First-principles data

- GaN, uniaxial strain ∥ [0001]: -1%: PBE+rVV10L volume per atom 11.6 Å^3/atom; vs experiment: unstrained GaN (P63mc): volume 11.52 Å³/atom (diffraction)